Simulation summary

formula & space group & case & measured & theory & mean atomic volume [A^3/atom] \\
\hline
BaLa2ZnO5 & I4/mcm & - & volume 15.38 Å³/atom (diffraction) & revPBE+D3 & 15.3 \\
monoclinic BeZnMgO$_{3}$ & P2$_{1}$ & - & - & DFT-r2SCAN & 9.8 \\
trigonal GaSc$_{3}$O$_{6}$ & P-3m1 & - & - & DFT-HSE06 & 11.9 \\
monoclinic aluminium triiodide (AlI$_{3}$) & P2$_{1}$/c & - & volume 41.17 Å³/atom (diffraction) & PET-OMat (a learned potential that was trained on PBE), at its own relaxed structure and not DFT's & 54.8 \\
cubic ZnNi$_{2}$Ti & Fm-3m & - & - & DFT-r2SCAN & 12.3 \\
monoclinic CuLiK$_{4}$AsP & Cm & - & - & DFT-PBEsol & 27.4 \\
CdHg3S4 & Pc & - & - & PET-OMAD-S (machine-learned potential) & 25.2 \\
TiIrAuCu & Pmmm & - & - & PET-OMAD-S (machine-learned potential) & 14.2 \\
LaMg3Bi3 & P63/m & - & - & r2SCAN+rVV10 & 37.4 \\
orthorhombic GaCo$_{6}$Fe$_{5}$ & Immm & - & - & DFT-r2SCAN & 11.5 \\
cubic CdMgGe & F-43m & +0.75% axial strain in the [111] direction & - & DFT-PBEsol & 21.8 \\
tetragonal AlRu$_{5}$Ge$_{4}$ & P4/mmm & - & - & DFT-r2SCAN & 13.5 \\
monoclinic GaCoSc$_{2}$Ge & C2/m & - & - & DFT-r2SCAN & 17.1 \\
rhombohedral In$_{3}$MgK$_{3}$Br$_{8}$ & R-3m & - & - & r2SCAN+rVV10 & 36.3 \\
tetragonal PtRb$_{2}$I$_{2}$Cl$_{4}$ & I4/mmm & - & - & r2SCAN+rVV10 & 30.7 \\
orthorhombic Al$_{6}$Ru$_{5}$ & Immm & - & - & DFT-r2SCAN & 14.2 \\
hexagonal Ti$_{2}$HfS$_{3}$ & P-62c & - & - & DFT-r2SCAN & 15.7 \\
CuAl2-type dimolybdenum boride & - & +0.5% axial strain in the [001] direction & unstrained Mo2B (I4/mcm): volume 12.15 Å³/atom (diffraction) & DFT-PBEsol & 12.0 \\
tetragonal In$_{2}$CuAuSe$_{4}$ & I-4 & - & - & r2SCAN+D3(BJ) & 25.6 \\
monoclinic Ni$_{9}$Nb$_{4}$Ti$_{2}$ & Cm & - & - & MACE-MPA-0 (machine-learned potential) & 13.5 \\
monoclinic NpKI$_{6}$ & C2/m & - & - & r2SCAN+rVV10 & 45.5 \\
monoclinic InAu$_{2}$Mg$_{8}$ & C2/m & - & - & DFT-r2SCAN & 21.9 \\
K2Cu2SSe & Amm2 & - & - & MACE-MPA-0+D3(BJ) (machine-learned potential) & 27.3 \\
Ru2NiAl3 & P-3m1 & at 7.5 GPa & - & WC & 12.3 \\